Crystal & Symmetry & Case & Method & Remark & Calculated band gap [eV] & experiment \\
\hline
hafnium silicide Hf2Si & - & film, in (100) orientation,, about 10 Å thick, with titanium in place of the outermost hafnium & vdW-DF-cx & - & 0.00 & - \\
rhombohedral Ta-W-Mo-Co compound TaW2Mo3Co7 & #160 & - & PBEsol+DMFT & - & 0.00 & - \\
Ga0.923B0.077P & #216 & configurationally random alloy & hybrid DFT (HSE06) & - & 2.16 & - \\
tetragonal barium selenide BaSe3 & #113 & - & hybrid DFT (HSE06) & - & 1.90 & band gap = 1.6 eV (powder, optical absorption edge) \\
Zr2PON & Pnma & - & r2SCAN+rVV10 & - & 0.20 & - \\
cubic ordered Al0.75In0.25Se & #221 & +1.6% [110] uniaxial strain, lateral dimensions fixed & hybrid DFT (HSE06) & - & 0.00 & - \\
monoclinic manganese iron oxide Mn4Fe6O15 & #15 & - & hybrid DFT (HSE06) & - & 2.35 & - \\
CsLaIn2Br6 & R3 & - & hybrid DFT (HSE06) & - & 3.81 & - \\
trigonal cobalt platinum oxide CoPt2O6 & #162 & - & hybrid DFT (HSE06) & - & 0.00 & - \\
tetragonal CaCo2GeAs & #107 & - & DFT (r2SCAN) & - & 0.00 & - \\
hexagonal titanium selenide TiSe2 & #186 & 3 GPa & HSE06+D3(BJ) & - & 0.00 & TiSe2 (1T, normal state (1x1x1), P-3m1) at ambient pressure: band gap = 0.07 eV (300 K, earlier equilibrium experiments) \\
orthorhombic MoP2O8 & #18 & - & r2SCAN+rVV10 & - & 3.98 & - \\
monoclinic Li2AgSiO4 & #7 & - & DFT (r2SCAN) & - & 0.22 & - \\
tetragonal Mg-Au-Sn compound Mg2AuSn & #123 & (110) face, slab thickness = 6.9 Å & DFT (r2SCAN) & - & 0.00 & - \\
monoclinic MgZn3Ge4O12 & #5 & - & GW (G0W0 from r2SCAN) & - & 4.71 & - \\
orthorhombic scandium tin antimonide Sc5Sn2Sb2 & #64 & - & DFT (r2SCAN) & - & 0.00 & - \\
tetragonal cobalt nickel arsenide Co2Ni9As & #123 & (001)-plane biaxial strain: -2.4% & v2-sregTM & - & 0.00 & - \\
monoclinic Ge2H12B2N2 & #14 & 2 GPa & GW (G0W0 from PBEsol) & - & 5.48 & - \\
tetragonal Cs3Ag2Cl2Br3 & #139 & - & hybrid DFT (HSE06) & - & 3.52 & - \\
orthorhombic ordered Ta0.25Nb0.75N & #25 & - & rev-vdW-DF2 & - & 0.00 & - \\
trigonal calcium magnesium copper phosphide CaMgCu2P2 & #164 & - & hybrid DFT (HSE06) & - & 0.18 & - \\
monoclinic MnSb4SeS6 & #12 & - & hybrid DFT (HSE06) & - & 1.01 & - \\
M'-type TbTaO4 & - & - & GW (G0W0 from r2SCAN) & 4f levels left out & 6.29 & TbTaO4 (C2/c): band gap = 4.0 eV (optical transmittance) \\
rhombohedral Sr7CaCo4Fe4O24 & #160 & - & r2SCAN+U & - & 0.00 & - \\